Calculated properties

[DFT (LDA)] wurtzite zinc oxide, biaxially strained by +2.25% in the (0001) plane, cell otherwise fixed: mean electron effective mass = 0.16 electron masses [lab value: unstrained ZnO (hexagonal (C6v), P63mc): electron mass 0.28 m_e (single crystal)]
[DFT-r2SCAN] NaBO2 (sodium metaborate) (P63/m, hexagonal): volume = 13.0 Å³ per atom [lab value: NaBO2 (R-3c): volume 11.08 Å³/atom (diffraction)]
[PBE0] cesium silver scandium fluoride Cs2AgScF6 (Fm-3m, cubic): theoretical band gap = 6.48 eV
[DFT-HSE06] InTeBr (P21/c, monoclinic): theoretical least direct gap = 2.52 eV